Calculated properties

## C14H12N2O5 in P-1, no. 2
HSE06 hybrid DFT results
calculated band gap: 3.12 eV

## ordered Sn0.5Si0.5HfO4 in Immm, no. 71
HSE06 hybrid DFT results
calculated smallest direct gap: 3.842 eV
hole mass (harmonic mean over directions): 1.550 m_e

## ScSnCl5 in Immm
DFT (PBEsol) results
volume: 29.7 Å³ per atom

## Sr3CuGe2 (strontium copper germanide) in Pnma, no. 62
r2SCAN meta-GGA results
energy of formation: -0.52 eV per atom

## amorphous 69.3TiO2·23.5Ta2O5·7.2Al2O3
r²SCAN+rVV10 results
remark: a learned potential made the glass
density: 5.371 g/cm³
Young's modulus: 97.242 GPa
mean coordination of the cations: 5.365
mean bond length: 1.923 Å
formation energy: -3.167 eV/atom

## ZnLi4SeO6 in C2, no. 5
r²SCAN shifted to the HSE06 gap results
refractive index at long wavelengths: 1.81
electronic permittivity: 3.28
refractive index at 589 nm: 1.84
birefringence at long wavelengths: 0.023
birefringence at 589 nm: 0.024
Abbe number: 49

## ordered Ba0.5Sr0.5AgTeF in P4mm, no. 99, substitutional Ni on the Ag site, in the growth regime where the defect forms most readily
r²SCAN with HSE06 band edges results
formation energy with Fermi level in mid gap: 0.92 eV

## NaCs2SbBr6 in Fm-3m, no. 225
r²SCAN+rVV10 results
nearest neighbours (Sb–Br): 2.78 Å
nearest neighbours (Na–Br): 2.84 Å
nearest neighbours (Cs–Br): 3.97 Å

## chalcopyrite silver aluminum telluride
r²SCAN+rVV10 shifted to the HSE06 gap results
calculated onset above band gap: 0.18 eV
onset of direct absorption at 10 per μm: 3.02 eV
direct absorption at 589 nm: 0.00 per μm
efficiency of an ideal solar cell 0.5 μm thick by direct absorption: 16.2 %

## Fe3Pd5 intermetallic in Cmmm, no. 65
r2SCAN meta-GGA results
energy of formation: -0.13 eV per atom

## Zr2Ru3Sb2 (zirconium ruthenium antimonide) in R3m, no. 160, (10-11) facet, Zr termination above Ru, Sb, Ru, Zr and Ru
r2SCAN meta-GGA results
work function: 3.09 eV

## hexagonal NbGe2 (0001)/cubic Ti3InN (111)
r²SCAN+rVV10 results
work of separation: 4.19 J/m²
shortest distance across: 2.63 Å
contact potential: -0.22 eV

## ordered Cs0.5Na0.5LuTe2 (0001) in P6_3/mmc, no. 194
DD-RSH-CAM, as a correction to r²SCAN+rVV10 results
remark: about 1.8 eV more on a face of like energy
surface ionisation energy by DD-RSH-CAM: 1.69 eV
surface electron affinity by DD-RSH-CAM: -0.56 eV

## Ba6Te5S in C2/m, no. 12
r²SCAN+rVV10 shifted to the HSE06 gap results
calculated onset above band gap: 0.36 eV
onset of direct absorption at 10 per μm: 2.92 eV
direct absorption at 589 nm: 0.00 per μm
efficiency of an ideal solar cell 0.5 μm thick by direct absorption: 7.6 %

## CuGaCl4 (copper gallium chloride) in P-42c, no. 112
r2SCAN meta-GGA results
hole mass (in the ab plane): 20 m_e
hole mass (along c): 11 m_e

## TaTe4 in P4/mcc
r²SCAN+D3(BJ)-ATM results
volume: 29.6 Å³ per atom
expt.: TaTe4 (P4cc): volume = 28.89 Å³/atom (diffraction)